Measurements on Rb2CoH12S2O14 (P21/c, Z = 2, 293 K, diffraction) yield a volume of the unit cell of 686.1 Å³. By experiment, one obtains for Mg2BiPO6 (Pnma, 40 atoms per cell, diffraction) a volume of the unit cell of 489.9 Å³.